Simulation summary

Within DFT (r2SCAN), BeF4Mg (I41/amd, tetragonal) is found to have a ρ of 3.15 g/cm³, an energy above the convex hull of competing phases of 38 meV atom⁻¹ and a cohesive energy of 5.14 eV atom⁻¹.

BeK2S2 (Ibam, orthorhombic) was studied in r2SCAN shifted to the HSE06 gap, where its threshold energy for direct absorption of 1 per micrometer equals 4.65 eV, its calculated absorption onset relative to the band gap equals 0.34 eV, its threshold energy for direct absorption of 10 per micrometer equals 5.06 eV, its direct contribution to the absorption coefficient at 589 nm equals 0.00 per μm and its photovoltaic efficiency limit of a 0.5 μm film from direct optical transitions equals 0.0 %.

Within DFT-PBEsol, Cl3MnRb (P4/mbm, tetragonal) (up-up-down magnetic order) is found to have a net magnetization of 0.33 Bohr magnetons per atom.

Within PET-MAD-S 1.6 (machine-learned potential), MgSe3TeZn3 (Amm2, orthorhombic) is found to have a ΔEf of -0.94 eV atom⁻¹.

Within hybrid DFT (HSE06), a vacant Sr site (Va_Sr) in Al2CaF2O8Sr5 (Fmm2, orthorhombic) (8d: 0.17, 0, 0.34) (remark: further charges may be stable) is found to have an E(2+/0) - E_VBM of 0.04 eV, an E_CBM - E(2+/0) of 5.96 eV, an E(0/2−) - E_VBM of 0.90 eV and an E_CBM - E(0/2−) of 5.09 eV.

Within DFT (r2SCAN), Ga5Mn2Sc (I4/mmm, tetragonal) is found to have a log-log slope of magnetic moment versus volume of 0.87 and a hydrostatic bulk modulus of 87.2 GPa.

Within DFT (r2SCAN), GeSi2O6 (C2/c) is found to have a phonon cut-off frequency ν_max of 1216 cm^-1, a highest zone-center longitudinal optical phonon frequency of 1216 cm^-1, a phonon band center of 520 cm^-1, an equivalent Debye temperature for the first phonon frequency moment of 997 K, a largest frequency gap in the phonon band structure of 176 cm^-1 and an energy of zero-point lattice vibrations of 96.7 meV atom⁻¹.

Within r2SCAN + SOC, Bi2MoO6 (Cmce, orthorhombic) (remark: The undoped crystal's own electrons and holes change the coefficient by 10 μV/K or more up to 10¹⁹ per cm³ at 600 K and up to 10²⁰ at 900 K, and the second set's often at heavier doping and lower temperature too. Those values, of which some even have their sign reversed, hang on the gap, and on giving electrons and holes the same relaxation time. r2SCAN usually makes a gap too narrow) is found to have an undoped electrical conductivity over relaxation time at room temperature of 0.00079 ×10¹⁸ per Ω m s, an undoped electrical conductivity over relaxation time at 600 K of 0.21 ×10¹⁸ per Ω m s and an undoped electrical conductivity over relaxation time at 900 K of 1.6 ×10¹⁸ per Ω m s.

scheelite CaO4W (+1.5% biaxial strain parallel to (001)) was studied in DFT-PBEsol, where its lowest optical-branch frequency at the BZ center (negative for an imaginary mode) equals 83.16 cm^-1, its one-third of the trace of the high-frequency dielectric tensor equals 3.879, its mean long-wavelength refractive index equals 1.970 and its extraordinary minus ordinary refractive index equals 0.016. In experiments on unstrained CaO4W (I41/a), the electronic permittivity is 3.5 (single crystal, along c). In experiments on unstrained CaO4W (scheelite, I41/a), the refractive index is 1.918 (at 589 nm) and the size of the birefringence is 0.017 (single crystal, natural gem mineral).

Pa3Rb4ScTe8 (R-3m, rhombohedral) was studied in r2SCAN+rVV10, where its net magnetization equals 0.00 Bohr magnetons per atom.

Within DFT (r2SCAN), LiO4Ti2 (Imm2, orthorhombic) is found to have a cell volume per atom of 9.9 Å³/atom. In experiments on LiO4Ti2 (Fd-3m), the volume is 10.55 Å³/atom (diffraction).

Within DFT (r2SCAN), AlCu2InNi2Ti2 (P-4m2, tetragonal) is found to have a free-carrier plasma energy without interband screening of 3.11 eV, a lowest bare plasma energy over all polarisations of 2.99 eV, a lowest plasmon frequency of 14.61 eV, a solar absorptance of an opaque sample of 49 %, a visible light transmittance of a 10 nm film of 28 % and a hyperbolic window width of 0.00 eV.

CdCsSe3Y (Cmcm, orthorhombic) was studied in r2SCAN+rVV10, where its one-dimensional r.m.s. amplitude of vibration of cesium atoms at 0 K equals 0.051 Å, its one-dimensional r.m.s. amplitude of vibration of yttrium atoms at 0 K equals 0.042 Å, its one-dimensional r.m.s. amplitude of vibration of cadmium atoms at 0 K equals 0.044 Å and its one-dimensional r.m.s. amplitude of vibration of selenium atoms at 0 K equals 0.045 Å.

Within DFT (r2SCAN), Pt12AuSb3 (P4/mmm) is found to have an interband part of Im ε(ω) at a photon energy of 3 eV of 19 and an interband part of Im ε(ω) at a photon energy of 5 eV of 7.9.

Fe2MnNi5 (I4/mmm, tetragonal) ((001)-plane biaxial strain: -3%, cell clamped out of plane) was studied in MACE-MPA-0 (machine-learned potential), where its strain-induced change in total energy equals 28.26 meV atom⁻¹ and its mean in-plane stress (negative in compression) equals -14.21 GPa.

Al2MgTe4 (I-4, tetragonal) was studied in DFT (r2SCAN), where its reciprocal of the direction-averaged inverse hole effective mass equals 0.437 m₀.